Simulation summary

Within r2SCAN+rVV10, CsSrYBr<sub>6</sub> (P-31c) is found to have a mean Bader charge on cesium atoms of 0.87 e, a mean Bader charge on strontium atoms of 1.59 e, a mean Bader charge on yttrium atoms of 2.10 e and a mean Bader charge on bromine atoms of -0.76 e.
CaMgAuIn (C2/m) was studied in DFT (r2SCAN), where its reflectivity at 450 nm equals 63 %, its reflectivity at 550 nm equals 59 %, its reflectivity at 633 nm equals 57 % and its reflectivity at 650 nm equals 57 %.
K<sub>3</sub>SbSe<sub>3</sub> (R3m) was studied in DFT-PBEsol (remark: without LO-TO splitting), where its top zone-centre optical mode equals 214 1/cm.
Within r2SCAN with HSE06 band edges, Zr on Lu's site in X2-Lu2SiO5 (C2/c) (site 8f at 0.14 0.12 0.84) is found to have a 300 K emission peak width (FWHM) for capture of a VBM hole by the 0 charge state of 0.74 eV.
Within DFT (r2SCAN), Ba<sub>7</sub>In(BO<sub>3</sub>)<sub>6</sub> (R-3) is found to have a hydrostatic bulk modulus of 61.9 GPa.
Within hybrid DFT (HSE06), FeAm3O6 (Cmc21) is found to have a maximum absolute local magnetic moment on Am (atomic-sphere integration) of 5.40 Bohr magnetons, a maximum absolute local magnetic moment on Fe (atomic-sphere integration) of 3.73 Bohr magnetons and a maximum absolute local magnetic moment on O (atomic-sphere integration) of 0.21 Bohr magnetons.
RuAsP (P2/m) (evaluated at temperature T = 300 K) was studied in DFT (r2SCAN), where its κ<sub>lat</sub> equals 28 W m-1 K-1, its monoisotopic lattice thermal conductivity equals 30 W m-1 K-1, its lattice thermal conductivity κ<sub>L</sub> for 100 nm grains equals 16 W m-1 K-1, its lattice thermal diffusivity α<sub>L</sub> equals 12 mm²/s, its C<sub>V</sub> per unit volume equals 2.31 MJ/(m³ K) and its heat-capacity-weighted anharmonic phonon linewidth as a percentage of frequency equals 0.44.
SiBiSe<sub>3</sub> (R-3) was studied in optPBE-vdW, where its direction-averaged hole mass m<sub>h</sub> (harmonic mean) equals 0.510 m₀.
V<sub>2</sub>MoFe (Fm-3m) was studied in DFT (r2SCAN), where its volume magnetization μ<sub>0M</sub> equals 0.11 T and its spin polarization ratio at the Fermi level equals 15 %.
InBN<sub>2</sub> (P3m1) (cell parameters taken from GaBN<sub>2</sub>) was studied in DFT (r2SCAN), where its direction-averaged hole mass m<sub>h</sub> (harmonic mean) equals 0.657 m₀.
Sc<sub>2</sub>Fe (I4/mmm) was studied in DFT (r2SCAN), where its average local spin moment of iron inside atom-centered spheres equals 0.36 Bohr magnetons.
Within HSE06+D3(BJ), 3R-tantalum diselenide (R3m) (external pressure of 2 GPa) is found to have an average volume per atom of 20 A^3/atom. As measured, TaSe2 (P63/mmc) at ambient pressure has a volume of 21.67 Å³/atom (diffraction).
Within DFT (r2SCAN), rubidium metaphosphate (RbPO<sub>3</sub>) (P2<sub>1</sub>/c) is found to have a bulk modulus K of 28 GPa.
SrGe2O3S2 (P21/c) was studied in DFT (r2SCAN), where its effective electron mass at 21° to the [101] direction equals 0.38 m₀, its effective electron mass in the b direction equals 0.39 m₀ and its effective electron mass at 10° to the [10−1] direction equals 0.43 m₀.
TaCrP (Pnma) was studied in DFT (r2SCAN), where its mean Bader charge on tantalum atoms equals 1.15 e, its mean Bader charge on chromium atoms equals 0.53 e and its mean Bader charge on phosphorus atoms equals -1.67 e.
Within DFT (r2SCAN), a (100) film of BaAu<sub>3</sub>Ge (thickness ≈ 12 Å, indices referred to the ordered cell, Ag substituted for the outermost Au) is found to have a calculated energy band gap of 0.0 eV.